Experiment gives In2O3 (R-3c) an optical gap of 3.7 eV (corundum (α)). When corundum-type In2O3 (R-3c) is calculated with GW (G0W0@PBE), the calculated band gap is 2.22 eV.
When rhombohedral Nb₂Ga₇C (R-3m) is calculated with DFT-PBEsol, the energy of formation is -0.21 eV/atom.
We ran DFT (r2SCAN) on tetragonal Li₃Ga₄ (P-4m2) and found that its net moment is 0.00 μB/atom.
When Cr3W2O15 (C2) is calculated with DFT (r2SCAN), the net moment is 0.00 μB/atom.
We ran r2SCAN+rVV10 on rhombohedral ditungsten trinitride (W₂N₃) (R-3m) and found that its net moment is 0.00 μB/atom.
When cubic ErMg (Pm-3m) is calculated with DFT-PBE, the density is 5.96 g/cm³, the energy above competing phases is -8 meV/atom and the states at Fermi level is 1.36 per eV per atom.
Experiment gives B (amorphous) a Young's modulus of 441 GPa (rods, about 99 wt% boron). Experiment gives B (phase not stated) a shear modulus of 203 GPa. We ran DFT-PBEsol on α-rhombohedral elemental boron and found that its shear modulus (Hill average) is 204.1 GPa, its Young's modulus (Hill average) is 466.9 GPa, its elastic constant C11 is 471.4 GPa, its elastic constant C12 is 113.2 GPa and its elastic constant C13 is 46.95 GPa.
We ran DFT (r2SCAN) on orthorhombic HSi₃O₅F (Ama2) and found that its energy of formation is -2.66 eV/atom.
We ran DFT-PBEsol on a chromium atom occupying a niobium lattice site in hexagonal niobium monophosphide (NbP) (P-6m2) (biaxial ε∥ = +1.5% on (0001), 5.56% Cr) and found that its lattice constant a is 3.340 Å, its lattice constant c is 3.257 Å, its mean distance from the doped site to its 6 nearest neighbours is 2.449 Å and its change in volume per atom is -0.795 %.
When orthorhombic Rb₂PdTe₂ (Immm) is calculated with r2SCAN+rVV10, the energy of formation is -0.94 eV/atom.
When cubic ordered Mg₀.₂₅Zn₀.₇₅Se (P-43m) is calculated with DFT (r2SCAN), the calculated gap's slope with the logarithm of the volume is -4.18 eV, the gap's slope with pressure is 68.9 meV per GPa and the calculated least direct gap's slope with the logarithm of the volume is -4.18 eV.
When trigonal Na₂BaMg(PO₄)₂ (P-3) is calculated with DFT (r2SCAN), the density is 3.90 g/cm³, the energy above competing phases is -28 meV/atom and the cohesive energy is 5.34 eV/atom.
When hexagonal Pt₃Ga (P6₃/mmc) is calculated with DFT (r2SCAN), the calculated band gap is 0.00 eV.
When CH3NH3SnI3 (R3m) is calculated with r2SCAN+rVV10, the volume is 20.1 Å³/atom.
When cubic Ta₆SnSb (Pm-3) is calculated with MS2, the volume is 18.1 Å³/atom.
When monoclinic Cs₂VSbO₆ (P2₁/m) is calculated with DFT (r2SCAN), the net moment is 0.00 μB/atom.
We ran HSE06@PBE on a sheet of HfZrO4 (+2% uniaxial strain in its plane, at right angles to a shortest lattice vector) and found that its ionization energy is 8.97 eV.
We ran DFT-PBE on the (010) face of orthorhombic Ga₃Al₂As₄Sb (Imm2) (4.1 Å slab) and found that its calculated band gap is 1.14 eV.
When tetragonal CuFe₂GaTe₄ (I-42m) is calculated with r2SCAN+rVV10, the density is 5.77 g/cm³, the energy above competing phases is 82 meV/atom and the cohesive energy is 3.51 eV/atom.
We ran DFT-PBE on half-Heusler TiFeSb and found that its lowest plasma frequency of any direction is 2.76 eV, its highest plasma frequency of any direction is 2.76 eV, its root-mean-square Fermi velocity is 2.61 10⁵ m/s, its resistivity times mean free path is 17.6 10⁻¹⁶ Ω m², its resistivity times mean free path, along the best axis is 17.6 10⁻¹⁶ Ω m² and its resistivity times mean free path, along the worst axis is 17.6 10⁻¹⁶ Ω m².
When monoclinic KSbSe₂ (C2/c) is calculated with r2SCAN+rVV10, the density is 4.12 g/cm³, the energy above competing phases is -15 meV/atom and the cohesive energy is 3.09 eV/atom.
When NbO2Br (Ama2) is calculated with r2SCAN+rVV10, the energy of formation is -2.34 eV/atom.
We ran DFT-PBEsol on HfGa2 (P6/mmm) and found that its energy of formation is -0.36 eV/atom.
Experimentally, NaBr (Fm-3m) has a highest zone-centre phonon of 135 cm⁻¹ (film, far-infrared transmission). When rock-salt sodium bromide (biaxial ε∥ = +2.4%, (001) plane) is calculated with DFT-PBE (remark: without LO-TO splitting), the top optical phonon is 142 cm-1.